DFT results

formula & symmetry & expt. & method & result \\
\hline
CoMnO$_{4}$ & P2/m & - & r²SCAN+U+rVV10 & Weiss temperature θ$_{W}$ 52 K \\
ClHgLaO$_{2}$ & P2$_{1}$/m & - & r²SCAN shifted to the HSE06 gap & RI at 589 nm (close to the ab-plane normal) 2.00; n (E ∥ b, λ = 589 nm) 2.03; refractive index for 589 nm light polarised at an angle of 6° to the a-axis 2.16 \\
Hf3RhIrCuAl3 & P-6 & - & r2SCAN meta-GGA & copper electric field gradient (V$_{zz}$) 4.13 ×10²¹ V/m²; η$_{Q}$(Cu) 0.00; magnitude of the Cu quadrupole coupling constant 22.0 MHz; highest Cu NQR frequency 11.0 MHz; aluminum electric field gradient (V$_{zz}$) 1.67 ×10²¹ V/m²; η$_{Q}$(Al) 0.92 \\
C$_{3}$H$_{5}$N$_{5}$ & P2$_{1}$/c & volume = 9.01 Å³/atom (298 K, diffraction) & r²SCAN+rVV10 & average volume per atom 8.4 Å³ per atom \\